DFT results

Q: What does r2SCAN give for MnPaNSe₂ (space group P4/nmm)?
A: The largest sphere-integrated spin magnetisation is 4.35 Bohr magnetons.

Task: estimate the r2SCAN result for Ti5VZn4 (space group P4/mmm).
Answer: largest sphere-integrated spin magnetisation 1.92 Bohr magnetons

Q: What does r2SCAN give for the bismuth indium iridium oxide BiInIrO₆ (space group P-31c)?
A: The largest sphere-integrated spin magnetisation is 1.01 Bohr magnetons.

Task: estimate the r2SCAN+U result for the calcium cobalt iridium oxide Ca₂CoIrO₆ (space group P-1).
Answer: largest sphere-integrated spin magnetisation 2.57 Bohr magnetons

Task: estimate the r2SCAN result for Gd₃Si₂O₆Cl₅ (space group C2/m).
Answer: largest sphere-integrated spin magnetisation 6.89 Bohr magnetons, splitting between spin-up and spin-down bands averaged over the top 1 eV of filled states 0.011 eV, avg. spin splitting (CBM to CBM + 1 eV) 0.002 eV and energy difference E_non-AM − EAM between the most stable non-altermagnetic and altermagnetic orders 0.0 meV per magnetic atom

Q: What does r2SCAN give for the Ca-Ni-Pd-Pt compound Ca₃Ni₂PdPt₆ (space group R-3m)?
A: The largest sphere-integrated spin magnetisation is 0.65 Bohr magnetons.

Q: What does r2SCAN+U give for the thallium chromium fluoride TlCrF₄ (space group C2/c)?
A: The largest sphere-integrated spin magnetisation is 2.37 Bohr magnetons, the splitting between spin-up and spin-down bands averaged over the top 1 eV of filled states is 0.040 eV, the avg. spin splitting (CBM to CBM + 1 eV) is 0.023 eV and the energy difference E_non-AM − EAM between the most stable non-altermagnetic and altermagnetic orders is 0.0 meV per magnetic atom.

Q: What does r2SCAN give for TlCoCrSe3 (space group P21/m)?
A: The largest sphere-integrated spin magnetisation is 2.93 Bohr magnetons.

Experimentally, Li2VSiO5 (P4/nmm) has an ordered moment of 0.63 μB (for V, 1.44 K, neutron powder diffraction).
Q: What does r2SCAN+U give for Li2VSiO5 (space group P4/nmm)?
A: The largest sphere-integrated spin magnetisation is 0.71 Bohr magnetons.

Q: What does r2SCAN+U+rVV10 give for the potassium lead cobalt bromide KPbCoBr₅ (space group C2/c)?
A: The largest sphere-integrated spin magnetisation is 2.61 Bohr magnetons.

Q: What does r2SCAN+U give for the magnesium cobalt iron oxide Mg₁₄CoFeO₁₆ (space group P4/mmm)?
A: The largest sphere-integrated spin magnetisation is 3.43 Bohr magnetons.

Task: estimate the r2SCAN result for the Nb-Mo-Mn compound Nb₃MoMn₈ (space group P1).
Answer: largest sphere-integrated spin magnetisation 2.94 Bohr magnetons